Computed values

| formula | space group | system | functional | remark | result | experiment |
|---|---|---|---|---|---|---|
| P6_3/mmc Co(0001)/Fm-3m GeTe(111) interface | - | - | r²SCAN+rVV10 | this method failed a lab check: work of separation | work of separation 1.50 J m-2 | - |
| C14H15NO6 | No. 2 | - | r²SCAN+rVV10 | - | CBM effective mass 40.00 m_0 | - |
| Mo3Cr/a-HfO2 | - | - | r²SCAN | a learned potential made the glass; this method failed a lab check: effective work function on HfO₂ | effective work function (EWF) 3.97 eV | - |
| SrPbHf2O6 | No. 44 | - | r²SCAN | - | ΔE_f -3.30 eV atom⁻¹ | - |
| La6PtBi2 | P-62m | - | r²SCAN+rVV10 | - | density of states at the Fermi energy 0.69 per eV per atom | - |
| ordered CsSn0.5Ge0.5I3 | No. 160 | +1% [11-20] uniaxial strain | PET-MAD-S 1.6 (machine-learned potential) | doubtful: the cells may differ in a second way, such as a distortion that only some of them made, so their differences needn't come from the stated change | energy difference ΔE with respect to the unstrained lattice -2.629 meV/atom; σ (uniaxial, tension positive) 0.226 GPa | - |
| Y4MgSe7 | No. 8 | - | r²SCAN + SOC | The undoped crystal's own electrons and holes change the coefficient by 10 μV/K or more up to 10¹⁸ per cm³ at 900 K, and the second set's often at heavier doping and lower temperature too. Those values hang on the gap, and on giving electrons and holes the same relaxation time. r2SCAN usually makes a gap too narrow. HSE06 gives these bands a gap of 1.31 eV | σ/τ (undoped, 600 K) 0.00040 ×10¹⁸ per Ω m s; σ/τ (undoped, 900 K) 0.015 ×10¹⁸ per Ω m s | - |
| Ba2CaB6O12 | No. 167 | T/K = 300 | r²SCAN | - | frequency at 50% cumulative lattice thermal conductivity 49 1/cm | - |
| ordered W0.75Mo0.25SeS | No. 156 | - | r²SCAN+rVV10 shifted to the HSE06 gap | - | computed blueshift of the absorption onset from the bandgap 0.99 eV; direct-transition absorption onset at α = 10 × 10⁴ cm⁻¹ 2.19 eV; 589 nm absorption coefficient due to k-conserving transitions 6.5 per μm; maximum theoretical PV efficiency for a 0.5-micrometer-thick absorber (direct absorption only) 10.0 % | - |
| Ba3In4O9 | No. 155 | - | r²SCAN | - | CBM effective mass 0.28 m_0 | - |
| Sr3Zn4Si2 | No. 12 | +2.25% (001) biaxial strain | SevenNet-0 (machine-learned potential) | - | energy difference ΔE with respect to the unstrained lattice 4.743 meV/atom; avg. in-plane stress (+ = tension) 1.327 GPa | - |
| F-43m YPtSb(110) on P-4m2 Si3Ge(112) [diamond structure (110)] | - | - | r²SCAN+rVV10 with HSE06 band edges | - | valence band offset ΔE_v (positive if lower in Si3Ge) 0.612 eV; conduction band offset ΔE_c (positive if lower in Si3Ge) 0.429 eV | - |
| AgGe2As3 | No. 9 | T/K = 300 | r²SCAN | metallic, and in good metals electrons carry most of the heat; the lattice part leaves out scattering by electrons, so may be too high | a-axis lattice thermal conductivity of a single 100 nm grain 2.2 W/(m K); lattice thermal conductivity along the b axis within a single 100 nm grain 1.8 W/(m K); lattice thermal conductivity κ_L of an individual 100 nm crystallite along the c axis 2.2 W/(m K) | - |
| ScCo2 | P63/mmc | - | SevenNet-l3i5 (machine-learned potential) | - | volume per atom 13.6 A^3/atom | ScCo2 (Fd-3m): volume 13.63 Å³/atom (diffraction) |
| AgTeCl | No. 12 | - | r²SCAN+rVV10 | - | unscreened intraband plasma energy 2.41 eV; smallest eigenvalue of the unscreened plasma frequency tensor 1.01 eV; lowest plasmon energy 5.04 eV; α_s (opaque sample) 70 %; light transmittance τ_v of a 10 nm layer 65 %; spectral extent of optical hyperbolicity 0.76 eV | - |
| MgVNi6 | No. 123 | - | r²SCAN | - | net magnetization 0.07 μB per atom | - |
| InAlN2 | Pmc21 | - | r²SCAN | - | α_V/3 at 1000 K 5.8 ×10⁻⁶ K⁻¹; α_V/3 at 1300 K 6.0 ×10⁻⁶ K⁻¹ | - |
| CaGaN | P4/nmm | holes | HSE06 + SOC | - | Seebeck coefficient at 900 K and a carrier concentration of 1e+18 cm⁻³ -12 uV/K; Seebeck coefficient at 900 K and a carrier concentration of 1e+19 cm⁻³ -12 uV/K; Seebeck coefficient at 900 K and a carrier concentration of 1e+20 cm⁻³ -12 uV/K; Seebeck coefficient at 900 K and a carrier concentration of 1e+21 cm⁻³ -14 uV/K | - |
| Rb2CuVS4 | Fddd | at 600 K | r²SCAN+rVV10 | - | frequency at 50% cumulative lattice thermal conductivity 40 1/cm; frequency at 90% cumulative lattice thermal conductivity 153 1/cm | - |
| K2ZrTe3 | No. 12 | - | r²SCAN+rVV10 | - | net magnetization 0.00 μB per atom | - |
| In0.5625Ga0.4375As0.3125P0.6875/InP on InP(001) | - | - | HSE06 + SOC | - | conduction band offset ΔE_c (positive if lower in In0.5625Ga0.4375As0.3125P0.6875) 0.005 eV; valence band offset ΔE_v (positive if lower in InP) 0.253 eV; computed energy gap of In0.5625Ga0.4375As0.3125P0.6875 1.126 eV; computed energy gap of InP 1.384 eV | - |
| Fe2CoB2 | No. 71 | - | r²SCAN | - | small-sphere absorption in water over the 400–700 nm range 15 μm²/μm³; small-sphere absorption in water over the 700–1350 nm range 5.1 μm²/μm³ | - |
| Cs2TlLaO4 | No. 82 | - | r²SCAN+rVV10 | - | O-site V_zz 8.97 ×10²¹ V/m²; η of the EFG at O 0.31; magnitude of C_Q(O) 5.55 MHz; highest ν_NQR(O) 1.64 MHz | - |
| La6Ge2PN | P21/c | - | r²SCAN+rVV10 | - | Ge-site V_zz -4.20 ×10²¹ V/m²; η of the EFG at Ge 0.96; magnitude of C_Q(Ge) 19.9 MHz; highest ν_NQR(Ge) 3.05 MHz; P-site V_zz -0.94 ×10²¹ V/m²; η of the EFG at P 0.42 | - |
| Ba2Fe2Ge2N | No. 12 | - | r²SCAN | - | average iron spin moment with its induced spin polarisation included 2.69 μ_B | - |
| BiSn4Te7 | No. 164 | - | r²SCAN+rVV10 | - | interband ε_2 at 3 eV 23; interband ε_2 at 5 eV 4.3 | - |
| ordered ZnS0.2Te0.8 | No. 44 | - | LDA | - | directionally averaged hole effective mass (harmonic mean) 0.345 m_0 | - |
| ScAu8Ga2 | No. 2 | - | r²SCAN | - | bandgap calculated with spin–orbit coupling (SOC) 0.00 eV | - |
| Cu2ZnTiTe4 | No. 111 | temperature: 900, bands: hse06, carriers: holes, doping: 19 | AMSET without the carriers' screening of phonons (r²SCAN's bands fitted to HSE06's, with spin-orbit coupling) | - | AMSET thermopower at 900 K for 10¹⁹ cm⁻³ hole doping 435 uV/K | - |
| ScHf3Al8 | No. 156 | - | r²SCAN | - | number of 3d electrons per scandium atom in filled states 1.9; scandium 3d band centre (filled states only, Fermi level at zero) -1.58 eV; number of 5d electrons per hafnium atom in filled states 3.2; hafnium 5d band centre (filled states only, Fermi level at zero) -1.89 eV; number of 3p electrons per aluminum atom in filled states 2.3; aluminum 3p band centre (filled states only, Fermi level at zero) -3.83 eV | - |
| WMoIrAg(010) surface | No. 25 | 15.7 Å thick film | v2-sregTM | - | DOS within ~0.2 eV of E_F 0.801 states/eV per atom | - |
| R-3m PtCoO2(01-12)/P6_3/mmc CuScO2(10-10) interface | - | - | r²SCAN+rVV10 | this method failed a lab check: work of separation | work of separation 1.27 J m-2 | - |